DFT results

1. a-TiZrO4/Si interface: r2SCAN with hybrid band edges (remark: a learned potential made the glass; this method failed its lab check) conduction-band offset (TiZrO4 minus Si) 0.353 eV, valence-band offset (Si minus TiZrO4) 3.566 eV
2. La11Mn3C18 (No. 148): r2SCAN rigidity modulus 49.4 GPa, elastic modulus 128 GPa, Poisson's coefficient ν 0.30, density ρ 5.93 g/cm^3, bulk modulus −V(∂P/∂V) 106 GPa, universal anisotropy index A^U 0.37
3. CsSmSiS4 (No. 19): r2SCAN+rVV10 rigidity modulus 14.3 GPa, elastic modulus 36.5 GPa, Poisson's coefficient ν 0.27, density ρ 3.87 g/cm^3, bulk modulus −V(∂P/∂V) 26.4 GPa, universal anisotropy index A^U 0.85; vs observed: CsSmSiS4 (orthorhombic): density = 3.814 g/cm³ (single crystal, X-ray density)
4. BaAsS2 (No. 14): r2SCAN+rVV10 ⟨q_Bader⟩(Ba) 1.50 e, ⟨q_Bader⟩(As) 0.49 e, ⟨q_Bader⟩(S) -1.00 e
5. KCu2SnF8 (P-1): r2SCAN N(E_F) including spin-orbit coupling 0.35 per eV per atom
6. Y4Zr3O12 (No. 1): r2SCAN F_vib(50 K) 64 meV atom⁻¹, F_vib(100 K) 62 meV atom⁻¹, F_vib(200 K) 54 meV atom⁻¹, F_vib(298 K) 38 meV atom⁻¹, F_vib(600 K) -48 meV atom⁻¹, F_vib(1000 K) -217 meV atom⁻¹
7. Fr2In3 (No. 139): r2SCAN interband ε_2 at 0.5 eV 3.6, interband ε_2 at 0.75 eV 11, interband ε_2 at 1 eV 12, interband ε_2 at 1.25 eV 20, interband ε_2 at 1.5 eV 31, interband ε_2 at 2 eV 21
8. Sc2AuIn (No. 123): r2SCAN incompressibility 88 GPa
9. MnGa2WO8 (No. 65): HSE06 high-frequency dielectric constant 5.43, optical refractive index 2.33, optical anisotropy Δn 0.485, reflectance R (hν < E_g) 0.159, electronic polarisability 17.4 Å³ per formula unit
10. RbZn2SbH2 (No. 63): r2SCAN shifted to the HSE06 gap RI (long-wavelength limit) 2.34, high-frequency dielectric constant 5.47, n at 589 nm 2.53, long-wavelength birefringence 0.209, double refraction for 589 nm light 0.295, absorption threshold for vertical transitions at α = 1 μm⁻¹ 3.05 eV
11. Sr2PdAl4Si3 (P-4m2): r2SCAN reflection dip wavelength λ_dip 520 nm, R_min at the reflectivity dip 46 %
12. vanadium monoxide (No. 59), start: r²SCAN: G0W0 from r2SCAN E_g (G0W0/r2SCAN) 2.40 eV, minimum spin-conserving direct band gap (r2SCAN+G0W0) 2.51 eV, exchange splitting of the conduction band minimum from G0W0 on top of r2SCAN 0.00 eV, VBM spin splitting from G0W0 with an r2SCAN starting point 0.00 eV
13. magnesium sulfate (No. 63), Li_{Mg}: r2SCAN with HSE06 band edges (remark: further charges may be stable) PL band width W(300 K) for electron capture by the 0 state 0.98 eV
14. Ba2IrCu (R3m), at 1 GPa: r2SCAN lowest optical phonon frequency at Γ (imaginary shown as negative) 56.96 cm^-1
15. YAgSn2S4 (No. 10), (10-1)-oriented surface, a half-occupied layer of AgSn termination above S, from the bulk band edges: r2SCAN surface IP 4.72 eV
16. Pt3In2Sn (No. 63), 119Sn Mössbauer spectrum: r2SCAN isomer shift at Sn nuclei (CaSnO3 or SnO2 standard) 1.76 mm/s, tin quadrupole splitting Δ -0.53 mm/s, V_zz at the Sn nucleus 6.09 ×10²¹ V/m², tin electric field gradient (EFG) asymmetry parameter 0.51
17. La2GaN3 (C2/c), Ga on N's site, site 4e at 0 0.99 0.25, in equilibrium with the phases into which the crystal would decompose: r2SCAN with HSE06 band edges (remark: further charges may be stable) formation energy in the -2 charge state with the Fermi level at the valence band maximum 8.60 eV
18. ZnBeS2 (No. 115), holes: r2SCAN + spin-orbit coupling (PF/τ)_max (300 K) 9.8 ×10¹⁰ W/(m K² s), (PF/τ)_max (600 K) 34 ×10¹⁰ W/(m K² s), (PF/τ)_max (900 K) 68 ×10¹⁰ W/(m K² s)
19. Pb2ZrO6 (P-3m1): MACE-MPA-0 (machine-learned potential) G_H 46.88 GPa, E_Hill 118.9 GPa, elastic stiffness coefficient c11 184.7 GPa, elastic stiffness coefficient c12 73.13 GPa, elastic stiffness coefficient c13 66.27 GPa, elastic stiffness coefficient c33 77.78 GPa
20. Y2FeIn (No. 123): r2SCAN average atomic basin volume of yttrium from Bader analysis 17.7 Å³, average atomic basin volume of iron from Bader analysis 26.9 Å³, average atomic basin volume of indium from Bader analysis 33.8 Å³
21. Cs2VW3O12 (No. 166): r2SCAN+U CBM effective mass 1.90 mₑ
22. PbAu2F8 (No. 97): r2SCAN CBM effective mass 2.00 mₑ
23. Y2AgAuO4 (No. 187), holes: HSE06 + spin-orbit coupling Seebeck coefficient S at T = 600 K and doping concentration 1e+18 cm⁻³ 776 uV/K, Seebeck coefficient S at T = 600 K and doping concentration 1e+19 cm⁻³ 577 uV/K, Seebeck coefficient S at T = 600 K and doping concentration 1e+20 cm⁻³ 378 uV/K, Seebeck coefficient S at T = 600 K and doping concentration 1e+21 cm⁻³ 170 uV/K
24. palladium pyrophosphate (No. 15), electrons: HSE06 + spin-orbit coupling Seebeck coefficient S at T = 600 K and doping concentration 1e+18 cm⁻³ -717 uV/K, Seebeck coefficient S at T = 600 K and doping concentration 1e+19 cm⁻³ -519 uV/K, Seebeck coefficient S at T = 600 K and doping concentration 1e+20 cm⁻³ -324 uV/K, Seebeck coefficient S at T = 600 K and doping concentration 1e+21 cm⁻³ -147 uV/K
25. Cs2GaNpBr6 (No. 12): r2SCAN+U modulus of the gallium nuclear quadrupole coupling e²Qq/h 1.62 MHz, highest NQR transition frequency for Ga 0.846 MHz
26. Rh2PdPt3 (No. 123): HSE06 theoretical E_g 0.00 eV
27. Sr6Ag2Al (No. 69): r2SCAN C11 38.2 GPa, C12 11.2 GPa, C13 14.5 GPa, C22 33.6 GPa, C23 11.1 GPa, C33 39.4 GPa
28. Zr2Ti4Co3C3 (No. 15): r2SCAN n(Zr 4d) per atom summed over filled states 3.0, mean energy of the filled zirconium 4d states measured from the Fermi level -2.65 eV, n(Ti 3d) per atom summed over filled states 2.9, mean energy of the filled titanium 3d states measured from the Fermi level -2.51 eV, n(Co 3d) per atom summed over filled states 7.8, mean energy of the filled cobalt 3d states measured from the Fermi level -2.35 eV
29. Ni2Al3 (No. 164), on the lattice of Rh2Al3: HSE06 near-Fermi-level density of states (DOS, window half-width ≈ 0.2 eV) 0.223 states/eV per atom, G_H 72.11 GPa, E_Hill 167.4 GPa, elastic stiffness coefficient c11 176.3 GPa, elastic stiffness coefficient c12 42.09 GPa, elastic stiffness coefficient c13 29.53 GPa; vs observed: unstrained Ni2Al3 (P-3m1): Young's modulus = 229 GPa (nanoindentation)
30. Al5P4As (No. 82), at 0.5 GPa: PBEsol lowest optical phonon frequency at Γ (imaginary shown as negative) 133.1 cm^-1, orientation-averaged phonon thermal conductivity at 300 K 38.21 W/(m K), 300 K lattice thermal conductivity (LTC) transverse to the c axis 38.28 W/(m K), κ_L,c(300 K) 38.07 W/(m K), orientation-averaged phonon thermal conductivity at 300 K for isotopically pure material 38.21 W/(m K)
31. ScTl (No. 123): r2SCAN interband ε_2 at 0.5 eV 42, interband ε_2 at 0.75 eV 28, interband ε_2 at 1 eV 27, interband ε_2 at 1.25 eV 18, interband ε_2 at 1.5 eV 19, interband ε_2 at 2 eV 21
32. CoFeS2 (Aem2): HSE06 theoretical E_g 1.90 eV